Simulation summary

We ran HSE06 hybrid DFT on Cr2IrAu5 [I4/mmm] and found that its mean atomic volume is 16.4 Å3/atom.
When trigonal CoF6Ru [P312] is calculated with MACE-MPA-0 (machine-learned potential), the mean atomic volume is 12.8 Å3/atom.
When orthorhombic CuO2Pd [Pmmm] is calculated with r2SCAN+U, the mean atomic volume is 11.7 Å3/atom.
When scheelite CaO4W is calculated with PBE0, the mean atomic volume is 13.1 Å3/atom. As measured, it has a volume of 13.02 Å³/atom (298 K, diffraction).
When rhombohedral AlCuP2S6 [R3] is calculated with r2SCAN+rVV10, the mean atomic volume is 19.8 Å3/atom.
We ran r2SCAN+rVV10 on C3H6N8O [P21/c] and found that its mean atomic volume is 9.2 Å3/atom. In experiments on it, the volume is 9.62 Å³/atom (116 K, diffraction).
We ran HSE06 hybrid DFT on NaLiZrSe3 [C2/m] and found that its mean atomic volume is 22.4 Å3/atom.
When TiCoNi [I4mm] (at 7.5 GPa) is calculated with DFT (PBEsol), the mean atomic volume is 11.5 Å3/atom.
When tetragonal LaMg2Pd9 [P4/mmm] is calculated with r2SCAN meta-GGA, the mean atomic volume is 16.4 Å3/atom.
We ran DFT (PBEsol) on ReB2-type B2Ru (uniaxial [0001] strain of -1%) and found that its mean atomic volume is 8.7 Å3/atom. Measurements on unstrained B2Ru (Pmmn) find a volume of 8.97 Å³/atom (diffraction).
When Ta3Cr8Al [P3m1] is calculated with r2SCAN meta-GGA, the mean atomic volume is 13.4 Å3/atom.
When Nb3V3Ir2 [R32] is calculated with r2SCAN meta-GGA, the mean atomic volume is 15.3 Å3/atom.
When PrZn3WN5 [P213] is calculated with r2SCAN meta-GGA, the mean atomic volume is 16.5 Å3/atom.
When Ba2Zn4Bi3P [C222] (+1.5% biaxial strain in the (001) plane) is calculated with DFT (PBEsol), the mean atomic volume is 25.9 Å3/atom.
We ran r2SCAN meta-GGA on triclinic CdInMg5NaO8 [P-1] and found that its mean atomic volume is 10.4 Å3/atom.
We ran r2SCAN+rVV10 on CdZn(CN2)2 [I212121] and found that its mean atomic volume is 14.5 Å3/atom.
We ran DFT-LDA on tetragonal InMgPt2 [I4/mmm] and found that its mean atomic volume is 15.9 Å3/atom.
When FeRh4ZnPb2 [P4/mmm] is calculated with DFT (PBEsol), the mean atomic volume is 15.5 Å3/atom.
When rhombohedral BaGaHgPd [R3m] is calculated with PET-MAD-S 1.6 (machine-learned potential), the mean atomic volume is 25.8 Å3/atom.
When trigonal S4Se6Sn4Ti [P3m1] is calculated with r2SCAN+D3(BJ), the mean atomic volume is 24.2 Å3/atom.
We ran HSE06 hybrid DFT on orthorhombic GeSi3Th2 [Imm2] and found that its mean atomic volume is 21.0 Å3/atom.
When half-Heusler LuNiSb [F-43m] (at 8 GPa) is calculated with DFT-LDA, the mean atomic volume is 17.9 Å3/atom. Measurements on LuNiSb (F-43m) at ambient pressure find a volume of 20.04 Å³/atom (diffraction).
We ran r2SCAN+U on monoclinic KMnO8W2 [C2/m] and found that its mean atomic volume is 16.6 Å3/atom.
We ran PET-OMat-S (machine-learned potential) on cubic Mo3W [Fm-3m] and found that its mean atomic volume is 15.9 Å3/atom.
When monoclinic Al2Au8Pd [C2/m] is calculated with r2SCAN meta-GGA, the mean atomic volume is 16.7 Å3/atom.
We ran r2SCAN+D4+SOC on Fr2ZnF4 [I4/mmm] and found that its mean atomic volume is 19.7 Å3/atom.
When tetragonal Al2Pd5U [I4/mmm] is calculated with DFT (PBEsol), the mean atomic volume is 15.6 Å3/atom.
We ran r2SCAN meta-GGA on cubic O7P2Si [Pa-3] and found that its mean atomic volume is 11.2 Å3/atom. As measured, O7P2Si (P21/c) has a volume of 10.88 Å³/atom (diffraction).
When cubic BaSi2 [P4332] ((111) in-plane biaxial strain of +2%) is calculated with DFT-LDA, the mean atomic volume is 24.8 Å3/atom. As measured, unstrained BaSi2 (P-3m1) has a volume of 25.20 Å³/atom (diffraction).
We ran r2SCAN+U+rVV10 on rhombohedral Br2Mn [R-3m] and found that its mean atomic volume is 26.9 Å3/atom.
We ran DFT (PBEsol) on γ-NOTa and found that its mean atomic volume is 13.4 Å3/atom. When it is measured, the volume is 13.51 Å³/atom (diffraction).
We ran r2SCAN+rVV10 on tetragonal Cu2O4Sb2Se2Sr [I4/mmm] and found that its mean atomic volume is 16.9 Å3/atom.